Formula & Space group & Case & Method & Remark & Result & measured \\
\hline
a-In2O3-Ga2O3 (32 mol% Ga2O3, balance In2O3) & - & - & r²SCAN+rVV10 & a learned potential made the glass; this method failed its lab check; its conductivities tend to be low & Allen-Feldman thermal conductivity (100 K) 0.438 W/(m K); Allen-Feldman thermal conductivity (150 K) 0.570 W/(m K); Allen-Feldman thermal conductivity (200 K) 0.659 W/(m K); Allen-Feldman thermal conductivity (250 K) 0.720 W/(m K); Allen-Feldman thermal conductivity (400 K) 0.812 W/(m K); Allen-Feldman thermal conductivity (500 K) 0.840 W/(m K) & - \\
Pt2CdZn intermetallic & P4/mmm, No. 123 & - & r²SCAN & - & states at Fermi level with spin-orbit coupling 0.22 per eV per atom & - \\
tantalum carbide (Ta7C) & P63/mmc, No. 194 & - & r²SCAN & - & formation energy 0.01 eV/atom & - \\
Y2BaSiO3N2 & Fmmm, No. 69 & - & an estimate of Ce³⁺'s light (PBEsol ΔSCF and a learned potential's force constants) & - & estimated Stokes shift of Ce³⁺ 0.26 eV; estimated width of each of Ce³⁺'s two emission bands at 300 K 210 meV & - \\
K4SSe & P4/mmm, No. 123 & - & GGA-PBEsol & - & static dielectric constant 6.1 & - \\
titanium selenide (TiSe5) & Cmcm, No. 63 & - & r²SCAN with spin–orbit coupling & The undoped crystal's own electrons and holes change the coefficient by 10 μV/K or more up to 10¹⁹ per cm³ at 300 K, up to 10¹⁹ at 600 K and up to 10²⁰ at 900 K, and the second set's often at heavier doping and lower temperature too. Those values, of which some even have their sign reversed, hang on the gap, and on giving electrons and holes the same relaxation time. r2SCAN usually makes a gap too narrow & undoped Seebeck coefficient (c, 300 K) 134 μV/K; undoped Seebeck coefficient (c, 600 K) 77 μV/K; undoped Seebeck coefficient (c, 900 K) 42 μV/K & - \\
LaY3Mo4O14 & P-1 & - & r²SCAN+U & - & gap slope with pressure -9.2 meV/GPa; calculated gap slope with log volume 1.77 eV; calculated least direct gap slope with log volume 1.29 eV; log moment slope with log volume 0.16; hydrostatic bulk modulus 192 GPa & - \\
Gd2ZrO5 & Cmcm & - & r²SCAN & - & isochoric specific heat at 298 K 0.331 J/(g K) & - \\
In2Hf3S6 & C2/m & - & r²SCAN & - & electrons per atom (filled shells, In 5s) 1.6; band centre from the Fermi level (filled shells, In 5s) -4.45 eV; electrons per atom (filled shells, In 5p) 1.3; electrons per atom (filled shells, Hf 5d) 2.7; electrons per atom (filled shells, S 3p) 4.6; band centre from the Fermi level (filled shells, S 3p) -4.31 eV & - \\
sodium cadmium arsenide (Na4CdAs2) & R-3m, No. 166 & +2.4% biaxial strain parallel to (0001), zero out-of-plane strain & optB88-vdW & - & hole mass (harmonic mean over directions) 0.631 m_e; energy relative to the unstrained cell 5.530 meV/atom; mean in-plane stress, positive in tension 1.216 GPa & - \\
AuBa2O2F & R-3m, No. 166 & - & DD-r²SCANH & - & calculated band gap 4.53 eV & - \\
CsK2Sb & Fm-3m & - & HSE06 with spin–orbit coupling & - & undoped Seebeck coefficient (900 K) -664 μV/K & - \\
Ni2CoCuSn4 & P-3m1 & - & GGA-PBEsol & - & elastic constant C33 207.4 GPa; elastic constant C44 77.98 GPa; Poisson's ratio (Hill average) 0.308; longitudinal speed of sound in a polycrystal 4.709 km/s; transverse speed of sound in a polycrystal 2.478 km/s; elastic Debye temperature 320.8 K & - \\
Sc2NiRh intermetallic & Fm-3m, No. 225 & - & r²SCAN & - & reflectance (450 nm) 31 %; reflectance (550 nm) 33 %; reflectance (633 nm) 49 %; reflectance (650 nm) 51 % & - \\
cesium copper nickel chloride (CsCuNiCl6) & C2, No. 5 & - & r²SCAN+U+rVV10 & - & hole mass (at 2° from a) 5.6 m_e; hole mass (along b) 10 m_e & - \\
colusite Cu13Ge3WS16 & - & - & r²SCAN & - & interband ε2 (3 eV) 6.0; interband ε2 (5 eV) 6.8 & - \\
Dy3Co6Sn5 intermetallic & Immm, No. 71 & - & r²SCAN & - & mean Bader charge (Dy) 1.53 e; mean Bader charge (Co) -0.37 e; mean Bader charge (Sn) -0.47 e & - \\
AgSbSe2 & C2/c, No. 15 & - & r²SCAN+rVV10 shifted to the HSE06 gap & - & refractive index at long wavelengths 3.92; electronic permittivity 15.4; refractive index at 589 nm 5.51; birefringence at long wavelengths 0.681; birefringence at 589 nm 2.345; onset of direct absorption at 1 per μm 1.50 eV & - \\
CoNiCu intermetallic & I4mm, No. 107 & - & GGA-PBEsol & - & longitudinal speed of sound in a polycrystal 5.977 km/s; transverse speed of sound in a polycrystal 3.187 km/s; elastic Debye temperature 481.0 K & - \\
base-centered orthorhombic (BCO) NiTi & - & - & r²SCAN, Reuss's bound at 300 K & - & Reuss bulk modulus at 300 K by r2SCAN 157.2 GPa & NiTi (phase not stated): bulk modulus 140 GPa \\
Pd4Au & I4/m & - & r²SCAN & - & calculated band gap 0.00 eV & - \\
monoclinic HZO(10-2) [ferroelectric hafnia (210)]/trigonal germanium dioxide (10-10) interface & - & - & r²SCAN+rVV10 & - & shortest distance across 1.77 Å; interface dipole -2.94 eV & - \\
La2RhPd intermetallic & C2/m, No. 12 & - & r²SCAN & - & mean Bader basin volume (La) 22.8 Å³; mean Bader basin volume (Rh) 26.0 Å³; mean Bader basin volume (Pd) 27.1 Å³ & - \\
YMg11Rh intermetallic & C2/m, No. 12 & - & r²SCAN & - & resistivity times mean free path along worst axis 16.3 ×10⁻¹⁶ Ω m² & - \\
Zr6Co5Rh intermetallic & Cmmm, No. 65 & - & r²SCAN & - & resistivity times mean free path along worst axis 15.5 ×10⁻¹⁶ Ω m²; spin polarisation of current 22 % & - \\
MgBa2S2Br2 & I4/mmm, No. 139 & (100)-plane biaxial strain: +2% & GGA-PBEsol & - & static dielectric constant 16.9 & - \\
C7H4AsF7N4S3 & P-1, No. 2 & - & r²SCAN+rVV10 shifted to the HSE06 gap & - & refractive index at 589 nm (at 13° from b) 1.57; refractive index at 589 nm (nearly perpendicular to the bc plane) 2.13; refractive index at 589 nm (at 10° from c) 2.47 & - \\
calcium gallium niobium oxide (Ca2GaNbO6) & C2/m, No. 12 & hole transport & r²SCAN with spin–orbit coupling & - & highest power factor over relaxation time (300 K) 11 ×10¹⁰ W/(m K² s); highest power factor over relaxation time (600 K) 28 ×10¹⁰ W/(m K² s); highest power factor over relaxation time (900 K) 42 ×10¹⁰ W/(m K² s) & - \\
Fr2TaPo3O12 & R-3m & - & r²SCAN & - & colour CIELAB (L*) 47; colour CIELAB (a*) -1; colour CIELAB (b*) -5; colour CIELAB (C*) 5 & - \\
strontium scandium zirconium oxide (Sr2ScZrO6) & P21/c, No. 14 & - & r²SCAN & - & states at the Fermi level 0.62 per eV per atom & - \\
gadolinium titanium oxide (Gd2TiO5) & P21/c, No. 14 & - & r²SCAN and HSE06 & - & electronic permittivity 3.82; ionic permittivity 9.65; refractive index 1.95; birefringence 0.116; reflectance below the gap 0.104; electronic polarisability 13.3 Å³ per formula unit & - \\
CsSbSe2 & P21/c, No. 14 & - & r²SCAN & - & r2SCAN gap without the coupling 1.56 eV & - \\